| formula | space group | system | experimental value | theory | remark | result |
|---|---|---|---|---|---|---|
| Mg8Au intermetallic | #139 | - | - | r2SCAN meta-GGA | - | rigidity modulus 14.9 GPa; Young's modulus of elasticity 40.4 GPa; Poisson's ratio σ 0.36; density 3.46 g/cc; bulk modulus B 47.4 GPa; Ranganathan–Ostoja-Starzewski anisotropy index 24 |
| Ta2Ni7 intermetallic | #12 | - | - | r2SCAN meta-GGA | - | CIELAB lightness L* 81; a* coordinate in CIELAB color space 4; CIE 1976 b* coordinate -1; CIELAB chroma 4 |
| silver palladium oxide (AgPdO2) | #10 | - | - | r2SCAN+rVV10 | - | calculated minimum direct band gap 0.76 eV |
| ordered GaSe0.5S0.5 | #8 | -3% [100] uniaxial strain | - | HSE06+D3 | - | calculated lowest direct bandgap 2.611 eV; energy difference ΔE with respect to the unstrained lattice 4.965 meV/atom; axial stress under uniaxial loading (tensile positive) -2.096 GPa |
| SnGe2Te3 | Immm | - | - | r2SCAN+rVV10 | has imaginary modes; may be too low, without LO-TO splitting | max. phonon frequency 162 cm-1 |
| 2H-MoSe2 | - | T/K = 300 | - | r2SCAN+rVV10 | - | median speed of heat-carrying phonons along the highest-κ direction 2.6 km/s; median τ_ph (heat carriers, highest-κ direction) 29 ps |
| Pr3Si2S8I | C2/c | at 300 K | - | r2SCAN meta-GGA | - | grain-interior phonon thermal conductivity parallel to a at 100 nm grain size 0.77 W/(m·K); lattice thermal conductivity along the b axis within a single 100 nm grain 0.85 W/(m·K); κ_L ∥ c (within one 100 nm grain) 0.94 W/(m·K) |
| rubidium sodium lead chloride (RbNaPbCl6) | #149 | - | - | r2SCAN+rVV10 | - | hull distance 54 meV/atom; crystal binding energy relative to isolated atoms 2.94 eV atom⁻¹; density 3.05 g/cc; formation enthalpy with spin-orbit coupling -1.482 eV atom⁻¹ |
| C19H15O2P | #2 | - | - | r2SCAN+rVV10 | - | calculated minimum direct band gap 2.56 eV |
| Ge2OF4 | #9 | neutral hydrogen at an interstitial site (H_i), calculated in a cell of 28 atoms | - | r2SCAN+rVV10 | - | maximum displacement of a host atom from its unrelaxed position 1.134 Å |
| chromium fluoride (CrF3) | #167 | - | - | r2SCAN+U | - | electric field gradient V_zz at Cr -0.29 ×10²¹ V/m²; η of the EFG at Cr 0.00; abs(C_Q) for Cr 1.04 MHz; highest Cr NQR frequency 0.521 MHz; electric field gradient V_zz at F 12.7 ×10²¹ V/m²; η of the EFG at F 0.29 |
| film of Ba(110) on W-terminated WC(0001) (tungsten carbide type) | - | - | - | r2SCAN+rVV10 | - | interfacial work of separation 1.94 J/m^2; W_ad (capped at 2γ_metal) 0.798 J/m^2; Young–Dupré contact angle 0 °; equilibrium interface separation d_eq 3.06 Å |
| AgZnGaTe3 | Cm | holes | - | HSE06 + spin-orbit coupling | - | Seebeck coefficient α for a doping density of 1e+18/cm³ at 600 K 536 uV/K; Seebeck coefficient α for a doping density of 1e+19/cm³ at 600 K 343 uV/K; Seebeck coefficient α for a doping density of 1e+20/cm³ at 600 K 175 uV/K; Seebeck coefficient α for a doping density of 1e+21/cm³ at 600 K 50 uV/K |
| zincite (ZnO) | - | fluorine on the oxygen site paired with hydrogen at an interstitial site (F_O–H_i) | - | HSE06 hybrid DFT | F_O–H_i(+2) is lower with its parts further apart | (+2/0) CTL above the VBM 2.42 eV; (+2/0) CTL below the CBM 0.11 eV |
| MnHf2TaN5 | P1 | - | - | r2SCAN meta-GGA | - | maximum local magnetic moment 3.71 μB; volume magnetization μ_0M 0.00 T; energy of the lowest non-ferromagnetic order relative to the ferromagnetic state -168 meV per magnetic atom |
| calcium lanthanum tin oxide (CaLa2SnO6) | #146 | - | - | r2SCAN meta-GGA | - | average volume per atom 14.5 Å³/atom |
| ZrMo2O8 | Pmn21 | - | - | r2SCAN meta-GGA | - | u_rms(O) along a at 298 K 0.150 Å; square root of the b-axis mean-square displacement of O at 298 K 0.144 Å; root-mean-square displacement of oxygen along the c axis at 298 K 0.148 Å |
| film of orthorhombic Sb2S3(100) on cubic SiGe(110) | - | - | - | r2SCAN+rVV10 | - | interfacial work of separation 0.98 J/m^2; smallest cross-interface atomic separation 2.17 Å; interface dipole potential -0.60 eV |
| yttrium copper sulfide (YCuS2) | #166 | - | - | r2SCAN+rVV10 | - | conduction-band effective mass parallel to the ab plane 0.62 m_0; electron effective mass m_e* along the c direction 1.2 m_0 |
| RbKAsH | #8 | - | - | r2SCAN+rVV10 | - | electron effective mass at 10° from the normal to the bc plane 0.26 m_0; b-axis electron effective mass 0.27 m_0; electron effective mass at 10° from the c axis 0.44 m_0 |
| cesium magnesium zinc phosphide (CsMg2Zn2P3) | #115 | - | - | r2SCAN meta-GGA | - | electric field gradient V_zz at Cs -3.54 ×10²¹ V/m²; η of the EFG at Cs 0.00; abs(C_Q) for Cs 0.294 MHz; highest Cs NQR frequency 0.063 MHz; electric field gradient V_zz at Mg -1.48 ×10²¹ V/m²; η of the EFG at Mg 0.46 |
| β-WO3 | #60 | sulfur on the oxygen site (S_O), 8d site (0.22, 0.49, 0.01) | - | HSE06 hybrid DFT | further charges may be stable | (+4/0) CTL above the VBM 2.55 eV; (+4/0) CTL below the CBM 0.32 eV |
| tetragonal La2CoO4 | #139 | - | - | r2SCAN+U shifted to the HSE06 gap | - | calculated absorption onset relative to the band gap 1.22 eV; direct-transition absorption onset at α = 10 × 10⁴ cm⁻¹ 4.42 eV; α at 589 nm (direct transitions only) 0.00 per μm; ideal solar conversion efficiency of a 0.5 micron thick PV cell without phonon-assisted absorption 2.0 % |
| YCo4Si | Cmmm | - | YCo4Si (alloy, P6/mmm): saturation moment per atom = 0.4491 μB (5 K, SQUID saturation magnetisation) | r2SCAN meta-GGA | - | net spin moment 0.00 μB per atom |
| C11H14ClNO | P-1 | - | - | r2SCAN meta-GGA | - | r2SCAN band gap without spin-orbit coupling 3.76 eV |
| radium nickel osmium oxide (RaNiOsO6) | #149 | - | - | r2SCAN+U | - | electric field gradient V_zz at O 5.03 ×10²¹ V/m²; η of the EFG at O 0.71; abs(C_Q) for O 3.11 MHz; highest O NQR frequency 0.864 MHz |
| cubic Y2O3 | #206 | nitrogen on the oxygen site paired with silicon on the yttrium site (N_O–Si_Y) | - | r2SCAN meta-GGA | N_O–Si_Y(+5) has rearranged away from the named sites; N_O–Si_Y(+5) may not be converged | (+5/+4) CTL above the VBM -0.23 eV |
| AgAuO2 | P21/c | Cl on O's site | - | r2SCAN with HSE06 band edges | further charges may be stable | (+1/0) CTL above the VBM 1.57 eV; (+1/0) CTL below the CBM 0.24 eV |
| Cs6HI3Cl2 | C2/m | - | - | r2SCAN+rVV10 shifted to the HSE06 gap | - | direct-transition absorption onset at α = 1 × 10⁴ cm⁻¹ 4.55 eV; calculated absorption onset relative to the band gap 0.24 eV; direct-transition absorption onset at α = 10 × 10⁴ cm⁻¹ 4.77 eV; α at 589 nm (direct transitions only) 0.00 per μm; ideal solar conversion efficiency of a 0.5 micron thick PV cell without phonon-assisted absorption 0.0 % |
| lanthanum titanium oxide (La4Ti2O9) | #13 | - | - | r2SCAN+U | - | rigidity modulus 55 GPa; Young's modulus of elasticity 143 GPa |
| Ti4SnN2O | #38 | - | - | r2SCAN meta-GGA | - | DOS near E_F (about ±0.4 eV) 0.515 states/eV per atom |
| magnesium palladium arsenide (MgPdAs) | #216 | spin-orbit: if heavy | - | r2SCAN with the coupling to phonons | - | Sommerfeld constant from r2SCAN with any spin-orbit coupling correction included 5.48 mJ/(mol K²) |